Ga3Al3N5P (P3m1), neutral N vacancy (site 5 of 5), 36-atom cell by SCAN → density of states within about 0.4 eV of the Fermi level 0.136 states/eV per atom
InAuCuSn (P3m1) by r2SCAN meta-GGA → lowest optical phonon at the zone centre (negative if imaginary) 88.23 cm⁻¹
RuO2 (P42/mnm) by r2SCAN meta-GGA → density of states within about 0.2 eV of the Fermi level 0.478 states/eV per atom, Drude plasma energy (mean over directions) 3.433 eV, Drude plasma energy (in the basal plane) 3.500 eV, Drude plasma energy (along c) 3.295 eV, resistivity times mean free path, ρλ (mean over directions) 14.09 10⁻¹⁶ Ω m², resistivity times mean free path, ρλ (in the basal plane) 13.60 10⁻¹⁶ Ω m² [experiment: plasma energy = 5.22 eV (Drude term of Drude-Lorentz fit, bulk), plasma energy = 3.16 eV (in the basal plane, for light polarised along a, at 10 K and at room temperature, from optical reflectivity, on a single crystal)]
FeSc4Al3O12 (#187) by r²SCAN+U → volume 10.6 Å³ per atom
Ge2AsP (#8), 2D sheet, 1L by MACE-MPA-0+D3(BJ) (machine-learned potential) → cleavage energy 0.54 J/m²
scheelite-type lanthanum orthoarsenate by r2SCAN meta-GGA → volume 13.3 Å³ per atom
CoSiO3 (C2/c) by r²SCAN+U → density 4.32 g/cm³, energy above competing phases 13 meV/atom [experiment: CoSiO3 (orthopyroxene, Pbca): density = 4.222 g/cm³]
vacancy-ordered double perovskite rubidium hexabromoplatinate(IV) by r²SCAN with spin-orbit coupling → valley splitting of the valence edge in r2SCAN 0.000 meV
Pb2OIF (Cmme) by r2SCAN meta-GGA → density 7.95 g/cm³, energy above competing phases -41 meV/atom, cohesive energy 3.70 eV/atom
Li2WCl6 (#2) by r²SCAN+U (remark: the magnetic order is undecided) → largest atomic moment 1.27 μB, magnetisation 0.11 T, lead of parallel spins over the best other order 0.0 meV per magnetic atom
HoPt4Au2Tl (#139) by vdW-DF3-opt2 (remark: 4f moments left out) → net magnetic moment 0.00 μB per atom
rock-salt barium monotelluride, uniaxial strain ∥ [001]: +1.5% by PBE0@PBE → calculated band gap 2.87 eV
Ra2LaBiO6 (#87) by r2SCAN meta-GGA → net magnetic moment 0.00 μB per atom
AlSb (aluminium antimonide) (#216) by DFT (PBE) → hole mass (harmonic mean over directions) 0.163 m_e [experiment: hole mass = 0.4 m_e (mean value)]
DyYFe2O6 (#26) by r²SCAN+U (remark: 4f moments left out) → net magnetic moment 0.00 μB per atom
TiSiC2 (P3m1), +2.25% uniaxial strain along [11-20], other dimensions held by DFT (PBEsol) → calculated band gap 1.06 eV
PdTe2 (P-3m1), +1.6% biaxial strain in the (0001) plane by DFT (PBEsol) → volume 24.2 Å³ per atom [experiment: unstrained PdTe2 (P-3m1): volume = 23.90 Å³/atom (113 K, diffraction)]
Li3As (trilithium arsenide) (#225) by PET-MAD-S 1.6 (machine-learned potential) → volume 14.3 Å³ per atom [experiment: Li3As (P63/mmc): volume = 16.27 Å³/atom (diffraction)]
MoBeZn (#74) by DFT (PBE) → formation energy -0.09 eV per atom
NaFeO2 (C2221) by r²SCAN+U → density 2.86 g/cm³, energy above competing phases 125 meV/atom [experiment: NaFeO2 (phase not stated): density = 4.05 g/cm³]
TiMo (#65) by r2SCAN meta-GGA → formation energy -0.08 eV per atom
rock-salt MgS (Fm-3m) by revTPSS → hole mass (harmonic mean over directions) 0.501 m_e
Fe3RhPd2 (#25) by r2SCAN meta-GGA → volume 13.6 Å³ per atom
Sr2AgO3 (#71) by r²SCAN+rVV10 → volume 15.4 Å³ per atom
PaPS (#65), without spin polarization by r²SCAN+rVV10 → density 8.46 g/cm³, cohesive energy 6.04 eV/atom, states at Fermi level 0.93 per eV per atom
PbI2 (lead diiodide) (#186), 2D sheet, 4L by PET-MAD-S 1.6+D3(BJ) (machine-learned potential) → cleavage energy 0.19 J/m²
niobium-doped WSe2 with a dopant concentration of 10^19.83 cm⁻³, annealed at 425 °C after growth at 900 °C, an anion share of 0.3 and a hydrogen partial pressure of 10^−3.5 bar by r²SCAN → log10 of the holes per cm³ 19.83, supersaturation -0.596 eV
YNbO4 (yttrium orthoniobate) (#4), La_Y defect, 1-in-4 replacement by DFT (PBEsol) → substitution energy 0.64 eV
BaSrNCl (P21/m) by r²SCAN+rVV10 → net magnetic moment 0.00 μB per atom
(110)-oriented CoNiIn2 surface (#123), 6.5 Å thick film by DFT-LDA → calculated band gap 0.00 eV
Sc2MnGeTe5 (#156) by rev-vdW-DF2 → largest spin moment on one atom 4.149 μB
hexagonal tungsten monocarbide (#187) by DFT (PBEsol) → lowest optical phonon at the zone centre (negative if imaginary) 591.5 cm⁻¹, resistivity from phonons at 300 K (in the basal plane) 11.08 μΩ cm, resistivity from phonons at 300 K (along c) 11.22 μΩ cm, electron-phonon coupling constant λ 0.155, electrons' mean free path at 300 K 25.13 nm [experiment: resistivity = 19.2 μΩ cm (WC type), resistivity = 19.2 μΩ cm (printed as conductivity)]